Computed values

| compound | symmetry | case | experimental value | theory | remark | top zone-centre optical mode [cm⁻¹] |
|---|---|---|---|---|---|---|
| CrNb$_{6}$ | C2/m | uniaxially strained by -1% along [100] | - | r²SCAN | without LO-TO splitting | 233 |
| GaCuPdIr | F-43m | at 5 GPa | - | optPBE-vdW | without LO-TO splitting | 211 |
| AuAgSn | F-43m | - | - | DFT-LDA | without LO-TO splitting | 149 |
| NbCrSe$_{4}$S | P2$_{1}$/m | - | - | r²SCAN+rVV10 | without LO-TO splitting | 366 |
| CuNaSe | Cmcm | - | - | GGA-PBEsol | without LO-TO splitting | 317 |
| CsVI6 | C2/m | - | - | PET-OMat-S (machine-learned potential) | without LO-TO splitting | 131 |
| zinc silicon arsenide (ZnSiAs$_{2}$) | Pna2$_{1}$ | - | - | GGA-PBEsol | without LO-TO splitting | 401 |
| VTiO$_{4}$ | I4$_{1}$md | - | - | r²SCAN+U | has imaginary modes; without LO-TO splitting | 819 |
| ilmenite-type zinc metagermanate | - | +1.5% equibiaxial strain in (11-20) | - | r²SCAN | without LO-TO splitting | 701 |
| low-cristobalite gallium orthophosphate | - | - | - | r²SCAN | without LO-TO splitting | 1181 |
| Ti2CuGe | P4/mmm | +1% biaxial strain in the (001) plane | - | HSE | without LO-TO splitting | 328 |
| orthorhombic MoCaO$_{3}$ | - | - | - | r²SCAN+U | without LO-TO splitting | 782 |
| Au$_{2}$PdF$_{8}$ | C2/m | - | - | r²SCAN+rVV10 | has imaginary modes; without LO-TO splitting | 551 |
| AlZnCo$_{2}$Ru$_{2}$Ti$_{2}$ | P-4m2 | - | - | SevenNet-0 (machine-learned potential) | without LO-TO splitting | 312 |
| InAl$_{3}$PAsSb$_{2}$ | Amm2 | - | - | PET-OMAD-S (machine-learned potential) | without LO-TO splitting | 380 |
| δ′-strontium metasilicate | P2$_{1}$/c | - | - | r²SCAN | without LO-TO splitting | 1069 |
| HgHBr | P1 | on the lattice of HgHI | - | r²SCAN+D3(BJ) | without LO-TO splitting | 4391 |
| Ti$_{3}$WN$_{4}$ | P3m1 | - | - | HSE | without LO-TO splitting | 741 |
| Mn$_{3}$CrMo$_{2}$ | R-3m | - | - | HSE | without LO-TO splitting | 298 |
| B82-AlZr$_{2}$ | - | - | - | GGA-PBEsol | without LO-TO splitting | 302 |
| MoYN$_{3}$ | Pmc2$_{1}$ | - | - | r²SCAN | without LO-TO splitting | 927 |
| sulfuric anhydride (SO$_{3}$) | P2$_{1}$/c | +2% equibiaxial strain in (010) | - | HSE06+D3(BJ) | without LO-TO splitting | 1561 |
| chalcostibite copper antimony disulfide | - | - | CuSbS2 (chalcostibite, Pnma): highest zone-centre phonon = 335 cm⁻¹ (film, Raman) | HSE | without LO-TO splitting | 349 |
| Bi$_{6}$Ca$_{8}$Sr | R-3 | - | - | r²SCAN+rVV10 | without LO-TO splitting | 204 |
| CuScGe | P-62m | - | - | r²SCAN | without LO-TO splitting | 290 |
| Au$_{3}$Nb$_{5}$ | P4/mmm | - | - | GGA-PBEsol | without LO-TO splitting | 238 |
| BiMnO3 | C2/c | - | highest zone-centre phonon = 635 cm⁻¹ (monoclinic distorted perovskite, single crystal, 300 K, Raman) | r²SCAN+rVV10 | without LO-TO splitting | 558 |
| SrCa2Al | P4/mmm | - | - | GGA-PBEsol | without LO-TO splitting | 210 |
| Al3InSi2O10 | Pnn2 | on the lattice of Al3GaSi2O10 | - | GGA-PBEsol | without LO-TO splitting | 1059 |
| CaYCdAg | F-43m | - | - | HSE | without LO-TO splitting | 184 |
| wurtzite aluminum arsenide | - | at 2 GPa | AlAs (zinc blende, F-43m) at ambient pressure: highest zone-centre phonon = 363 cm⁻¹ (Raman) | r²SCAN | without LO-TO splitting | 377 |
| AuZn2AlTe4 | I-42m | on the lattice of AgZn2AlTe4 | - | HISS | without LO-TO splitting | 317 |